DFT results

formula & symmetry & case & measured & theory & remark & result \\
\hline
Ba2Pd6GaSn & C2/m & - & - & DFT (r2SCAN) & - & volume 22.9 Å³/atom \\
ZrRuSi & P21/m & - & ZrRuSi (P-62m): volume 15.78 Å³/atom (diffraction) & DFT (PBEsol) & - & volume 15.8 Å³/atom \\
Ag$_{2}$Se$_{2}$Te & C2/m & - & - & r²SCAN+rVV10 & - & single-crystal elastic constant C46 -10.1 GPa \\
CRh$_{3}$Sc & Pm$\bar{3}$m & - & - & HSE06 with spin–orbit coupling & - & S (undoped, 300 K) -4 uV/K; S (undoped, 600 K) 38 uV/K; S (undoped, 900 K) 62 uV/K \\
Ba$_{2}$Ir$_{3}$ & Cmce & - & - & DFT (r2SCAN) & - & density of states at the Fermi level 0.53 per eV per atom \\
PrBr3 & P63/m & electrons & - & hybrid DFT (HSE06) & - & maximum S²σ/τ at 300 K 6.0 ×10¹⁰ W/(m K² s); maximum S²σ/τ at 600 K 20 ×10¹⁰ W/(m K² s); maximum S²σ/τ at 900 K 33 ×10¹⁰ W/(m K² s) \\
MgO$_{4}$Te & P2$_{1}$/c & - & - & DFT (r2SCAN) & - & mass-specific isochoric heat capacity at 298 K 0.494 kJ/(kg K) \\
PtSi$_{3}$Y$_{2}$ & P6/mmm & - & - & DFT (r2SCAN) & - & single-crystal elastic constant C11 274 GPa; single-crystal elastic constant C12 99.0 GPa; single-crystal elastic constant C13 49.9 GPa; single-crystal elastic constant C33 162 GPa; single-crystal elastic constant C44 60.8 GPa \\
Ba4TiSb4 & P42/nmc & - & - & r²SCAN with spin–orbit coupling & - & valence-band spin splitting 0.00 meV; valence-band spin-splitting strength α$_{v}$ 0.00 eV Å; spin-orbit-induced spin splitting in the conduction band 0.00 meV; spin-splitting parameter α of the conduction band 0.00 eV Å \\
F$_{6}$MgRb$_{4}$ & R$\bar{3}$c & 300 K & - & DFT (r2SCAN) & - & median MFP of heat-carrying phonons 11 nm; median group velocity v$_{g}$ of the heat carriers 1.9 km/s; median relaxation time τ of the heat carriers 4.4 ps \\
CrTi/HfO$_{2}$ stack & - & - & - & r²SCAN with HSE06 band edges & a learned potential made the glass; doubtful & p-type SBH 4.251 eV \\
C$_{12}$H$_{14}$Cl$_{2}$O$_{4}$ & C2/c & - & - & r²SCAN+rVV10 & - & volume 10.1 Å³/atom \\
S$_{7}$TaTeW$_{3}$ & P3m1 & As substitutional on S (As$_\text{S}$) (site 3 of 7), site fraction 1/28 & - & r²SCAN+D3(BJ) & - & density of states within about 0.4 eV of the Fermi energy 0.276 states/eV per atom \\
BaHfP2O8 & P-3m1 & - & - & HSE12 & - & calculated E$_{gap}$ 6.84 eV \\
CaCoGa$_{6}$ & P4/mmm & - & - & MS-PBEl & - & ΔH$_{f}$ -0.33 eV/atom \\
In$_{5}$RuSc & P4/mmm & - & - & DFT (r2SCAN) & - & bulk modulus B$_{0}$ 83 GPa \\